DFT results

δ-GaSe in P63mc, sheet, 2 layers
functional: DFT-LDA
calculated E_gap: 1.49 eV
expt.: GaSe (P63mc): band gap 2.3 eV (film, 3 layers, 77 K, scanning tunnelling spectroscopy)

Li₃Fe₂GaO₆ in P3̄m1, trigonal
functional: r2SCAN+U
density ρ: 4.57 g cm⁻³
E_compound − E_competing phases: 32 meV/atom

AgCuAl in P3m1, trigonal
functional: DFT-LDA
cell volume per atom: 14.2 Å3/atom

UCo₃ in Pm3̄m, cubic
functional: r2SCAN meta-GGA
net spin moment: 0.17 μB per atom

rock-salt CaTe in Fm3̄m, cubic, under biaxial strain of -1% in the (001) plane
functional: PET-OMat-S (machine-learned potential)
cell volume per atom: 32.2 Å3/atom
expt.: unstrained CaTe (Fm-3m): volume 31.93 Å³/atom (diffraction)

NaAgSc2O4 in R-3m
functional: r2SCAN meta-GGA
cell volume per atom: 12.1 Å3/atom

B2AsBi in P-4m2
functional: rSCAN
cell volume per atom: 17.0 Å3/atom

ScInN2 in R-3m, +3% uniaxial strain along [0001]
functional: DFT (PBE)
total (electronic + ionic) dielectric constant: 57.6

CsCl-type TiTc
functional: DFT (PBE)
formation energy from the elements: -0.48 eV/atom

Ca₅As₃H in P6₃/mcm, hexagonal
functional: HSE06 hybrid DFT
net spin moment: 0.00 μB per atom

Ba₅Zr₅Ge₂S₁₉ in P2₁, monoclinic
functional: HSE06 hybrid DFT
calculated E_gap: 1.86 eV

β-cristobalite-type GeO₂ in I4̄2d, tetragonal
functional: DFT (PBEsol)
remark: doubtful
orientation-averaged linear thermal expansion coefficient α_L(300 K): 3.598 ppm/K
mode-averaged Grüneisen parameter at T = 300 K: 0.156
expt.: GeO2 (amorphous): linear thermal expansion coefficient 7.7 10⁻⁶/K; GeO2 (rutile, P42/mnm): Grüneisen parameter 1.166 (293 K, thermal, from Hill average bulk modulus, ultrasonic pulse)

BaInSn₂ in P4/mmm, tetragonal
functional: r2SCAN, from the optical spectrum
Drude plasma frequency: 6.41 eV

K2SrBr3Cl in Pnnm
functional: r2SCAN meta-GGA
density ρ: 2.93 g cm⁻³
E_compound − E_competing phases: 19 meV/atom
atomisation energy per atom: 3.51 eV/atom

PbSeO₄ in Pmn2₁, orthorhombic
functional: DD-r2SCANH with spin-orbit coupling
DD-r2SCANH minimum direct gap minus fundamental gap: 0.02 eV

CrThS₃ in P2₁/m, monoclinic
functional: r2SCAN meta-GGA
calculated smallest direct gap: 0.92 eV